formula, space group, case, functional, remark, result, experimental value
rock-salt CaTe, Fm-3m, "(001) surface, 15.7 Å film", hybrid DFT (HSE06), -, surface electron affinity 2.63 eV, CaTe (Fm-3m): surface electron affinity = 3.53 eV (temperature dependence of conductivity and thermionic emission)
tin germanide (SnGe3), "R3m, #160", "(11-20) slab, hydrogen-terminated film, 6.3 Å thick", DFT (LDA), -, surface electron affinity 3.63 eV, -
GaSe, C2/m, "sheet, 3 layers", DFT (LDA), -, surface electron affinity 4.28 eV, GaSe (phase not stated): surface electron affinity = 3.35 eV
Zn2SeTe, P3m1, "(11-20) surface, 4.1 Å film", DFT (LDA), -, surface electron affinity 2.96 eV, -
platinum zinc oxide (PtZnO2), "P4/nmm, #129", "nanosheet, 2L", DFT (PBE), -, surface electron affinity 5.06 eV, -
BaSiN2, "Cmce, #64", "(001) slab, 3.8 Å thick layer", HSE06@PBE, -, surface electron affinity 1.26 eV, -
GeSb2Te4, "R3m, #160", "nanosheet, layer count 1", r2SCAN+rVV10, doubtful, surface electron affinity 4.72 eV, -
ZrO2, -, "(100) film, about 7 Å thick", HSEsol, -, electron affinity 1.97 eV, -
GeSi5, "P3m1, #156", "(11-20) slab, hydrogen-terminated film, 3.9 Å thick", optB88-vdW, -, surface electron affinity 3.12 eV, -
magnesium cadmium zinc sulfide (MgCdZn2S4), "P3m1, #156", "(11-20) slab, 5.9 Å thick layer", DFT (PBEsol), -, surface electron affinity 3.59 eV, -
cadmium zinc sulfide (CdZnS2), "R3m, #160", "(11-20) slab, 9.8 Å thick layer", hybrid DFT (HSE06), -, surface electron affinity 3.65 eV, -
Cu2S, P43212, "(001) surface, 10.4 Å film", DFT (r2SCAN), -, surface electron affinity 3.34 eV, Cu2S (phase not stated): surface electron affinity = 4.25 eV
CdBe4Se5, I-4m2, "(100) surface, 3.7 Å film", DFT (PBEsol), -, surface electron affinity 3.03 eV, -
α-PbF2, -, "(010) slab, 7.8 Å thick layer", DFT (PBEsol), -, surface electron affinity 2.20 eV, -
zinc blende InSb, -, "(110) slab, 9.1 Å thick layer", DFT (r2SCAN), -, surface electron affinity 3.79 eV, "surface electron affinity = 4.59 eV (single crystal, (110) face, photoelectric threshold minus gap)"
wurtzite ZnO, P63mc, "(10-10) surface, 11.2 Å film", DFT (PBE), -, surface electron affinity 4.52 eV, "surface electron affinity = 4.6 eV (single crystal, (10-10) face, sputtered and annealed, extrapolated to time zero after annealing, ARUPS)"
wurtzite ZnSe, "P63mc, #186", "(10-10) slab, 6.9 Å thick layer", rev-vdW-DF2, -, surface electron affinity 3.97 eV, "ZnSe (cubic, F-43m): surface electron affinity = 4.09 eV"
rhombohedral BN, -, "nanosheet, 3L", rev-vdW-DF2, doubtful, surface electron affinity 1.54 eV, "BN (cubic, F-43m): surface electron affinity = -0.3 eV"
Ga5Sb4Bi, "R3m, #160", "(11-20) slab, 8.9 Å thick layer", DFT (PBE), -, surface electron affinity 4.02 eV, -
InSbSeTe2, -, "nanosheet, bilayer, parallel stacking, Te over Te", PBE+D3(BJ), doubtful, electron affinity 5.19 eV, -
SrBi2O6, P-31m, "(11-20) surface, 8.4 Å film", DFT (r2SCAN), -, surface electron affinity 5.97 eV, -
MoSSe, "P-3m1, #164", "nanosheet, 3L", DFT (LDA), doubtful, surface electron affinity 4.17 eV, -
CdTe, -, "(110) film, about 9 Å thick", DFT (PBEsol), -, electron affinity 4.01 eV, -
zirconium sulfide (ZrS2), -, "nanosheet, 180°-twisted bilayer, S-on-S stacking", optB88-vdW, -, electron affinity 5.79 eV, -